Simulation summary

crystal; space group; case; experimental value; functional; remark; result
FeBaF5; #8; -; -; r²SCAN; -; energy of formation -3.3 eV/atom
Zn3K2Se4; #21; -; Zn3K2Se4 (P2/c): band gap = 3.0 eV (powder, diffuse reflectance); HSE; -; calculated band gap 2.7 eV
SnPd2Au; #187; -; -; r²SCAN; -; "density 12.09 g/cm³; mean distance to the nearest neighbour 2.701 Å; lattice constant a 3.251 Å; lattice constant c 7.928 Å; mean distance from the Pd site to its 12 nearest neighbours 2.991 Å"
Cd3LaTlSe5; #156; -; -; r2SCAN+rVV10; -; "density 5.99 g/cm³; energy above competing phases 35 meV/atom; cohesive energy 3.47 eV/atom"
SrI2; #164; -; -; vdW-DF3-opt2; -; calculated band gap 3.5 eV
AlTi; #129; -; AlTi (phase not stated): band gap = 0 eV (metallic, no gap); vdW-DF-cx; -; calculated band gap 0.0 eV
MoTaC2; #164; -; -; GGA-PBE; -; lowest optical phonon at the zone centre (negative if imaginary) 138.1 cm⁻¹
B2AsSb; #115; at p = 4 GPa; -; GGA-PBEsol; without LO-TO splitting; top optical phonon 696 cm-1
MgZnTe2; P-4m2; +0.5% biaxial strain in the (001) plane; -; PBE+D3; -; volume 31 Å³/atom
CsSn2Cl5; I4/mcm; -; -; r2SCAN+rVV10 with independent particles and HSE06's gap; -; "electronic permittivity by independent particles 4.06; Abbe number 17.0; spread of the onset of absorption between polarisations 0.89 eV; absorption coefficient at 589 nm 0.00 per μm"
antifluorite Rb2O; #225; -; -; GW (G0W0 from r2SCAN); -; calculated band gap 3.1 eV
LaHBr2; #194; -; -; optB86b-vdW; -; volume 25 Å³/atom
Rh2Se3; #60; -; -; r²SCAN; -; "density 8.02 g/cm³; energy above competing phases -11 meV/atom; cohesive energy 4.20 eV/atom; states at Fermi level 0.06 per eV per atom"
PbHgPdBa5; #69; -; -; r²SCAN; -; volume 41 Å³/atom
Mo2TaTi2S2; #139; -; -; r²SCAN; -; energy of formation -0.9 eV/atom
SrLi4P2; #166; -; -; HSE; -; calculated band gap 1.6 eV